Within r²SCAN0, sodium lithium antimonide (NaLi2Sb) in Fm-3m (under 2.5 GPa) is found to have a calculated band gap Eg of 2.33 eV.
Within DFT (PBE), LaFeH5 in Immm is found to have a calculated band gap Eg of 0.00 eV.
hafnium molybdenum silicide (HfMoSi) in P3m1 was studied in DFT (PBE), where its calculated band gap Eg equals 0.00 eV.
Within GW (G0W0 from r²SCAN), SrBrO2(ClO2) in Cm is found to have a calculated band gap Eg of 4.57 eV.
Within GW (G0W0 from r²SCAN), Mg(ClO4)2·4H2O in C2/m is found to have a calculated band gap Eg of 9.78 eV.
L12 scandium trialuminide was studied in DFT-LDA, where its calculated band gap Eg equals 0.00 eV.
Li3Fe3Mo2O12 in I-4m2 was studied in r²SCAN+U, where its calculated band gap Eg equals 0.00 eV.
ordered Sb2Se0.5S2.5 in P1 was studied in hybrid DFT (HSE06), where its calculated band gap Eg equals 1.97 eV.
Within DFT (r2SCAN), thallium lanthanum oxide (TlLaO2) in R3m is found to have a calculated band gap Eg of 2.43 eV.
Within DFT (r2SCAN), ytterbium aluminum thorium oxide (YbAl2ThO6) in Pmn2_1 is found to have a calculated band gap Eg of 0.79 eV.
KSbN2 in R-3m was studied in hybrid DFT (HSE06), where its calculated band gap Eg equals 2.72 eV.
Ag2TcI2Cl4 in I4/mmm was studied in r²SCAN+rVV10, where its calculated band gap Eg equals 0.00 eV.
technetium platinum boride (Tc5Pt3B) in Cm was studied in DFT (r2SCAN), where its calculated band gap Eg equals 0.00 eV.
Within r²SCAN+rVV10, ThPtAlGe2 in I4mm is found to have a calculated band gap Eg of 0.00 eV.
alpha-AuSe in C2/m was studied in hybrid DFT (HSE06), where its calculated band gap Eg equals 0.00 eV. When AuSe (α, C2/m) is measured, the band gap is 0.6 eV (bulk).
Within DFT (PBEsol), tetragonal silicon(IV) sulfide in I-42d (-1.5% (001) biaxial strain) is found to have a calculated band gap Eg of 2.80 eV.
Within hybrid DFT (HSE06), Ca3H4Br2 in I4/mmm is found to have a calculated band gap Eg of 2.81 eV.
scandium rhodium germanide (ScRhGe2) in Pbam was studied in DFT (r2SCAN), where its calculated band gap Eg equals 0.00 eV.
Within hybrid DFT (HSE06), Ga2Te2Se in Cc is found to have a calculated band gap Eg of 2.04 eV. Experiment gives Ga2Te2Se (defect zincblende, vacancies without long-range order, F-43m) a band gap of 1.27 eV (optical transmission and reflectance).
Within DFT (r2SCAN), LiOH (anhydrous lithium hydroxide) in P4/nmm is found to have a calculated band gap Eg of 4.86 eV.
Within hybrid DFT (HSE06), TlTaBr5Cl3 in P1 is found to have a calculated band gap Eg of 2.71 eV.
zincblende cuprous iodide was studied in DFT (r2SCAN), where its calculated band gap Eg equals 1.68 eV. As measured, it has a band gap of 3.1 eV (approximate value).
rocksalt hafnium mononitride (+2% axial strain in the [001] direction) was studied in optB86b-vdW, where its calculated band gap Eg equals 0.00 eV. As measured, unstrained HfN (Fm-3m) has a band gap of 0 eV (a metal, no gap).
Within hybrid DFT (HSE06), CaLa2GeCl4 in R-3m is found to have a calculated band gap Eg of 1.06 eV.
Within hybrid DFT (HSE06), ordered NaI0.5Cl1.5 in C2/m is found to have a calculated band gap Eg of 2.59 eV.
Mg4Ir2Pt in I4/mmm was studied in DFT-LDA, where its calculated band gap Eg equals 0.00 eV.
Be2SeS in P-4m2 (1 + 1 superlattice) was studied in DFT (PBEsol), where its calculated band gap Eg equals 2.30 eV.
The (110) surface of AlSb in F-43m (6.5 Å film) was studied in DFT-LDA, where its calculated band gap Eg equals 0.00 eV. In experiments on bulk AlSb (F-43m), the band gap is 1.65 eV (300 K).
Within G0W0 with spin-orbit coupling, rubidium indium hydride (RbInH4) in I4_1/a is found to have a calculated band gap Eg of 6.63 eV.
Within HSEsol, cesium barium bismuth chloride (CsBa2BiCl2) in P-3m1 is found to have a calculated band gap Eg of 1.44 eV.
Within PW91, strontium tin niobium oxide (Sr2SnNbO6) in Pmm2 is found to have a calculated band gap Eg of 0.00 eV.
hafnium copper germanide (Hf3Cu4Ge2) in P-62m (+1.2% axial strain in the [11-20] direction) was studied in DFT (PBE), where its calculated band gap Eg equals 0.00 eV.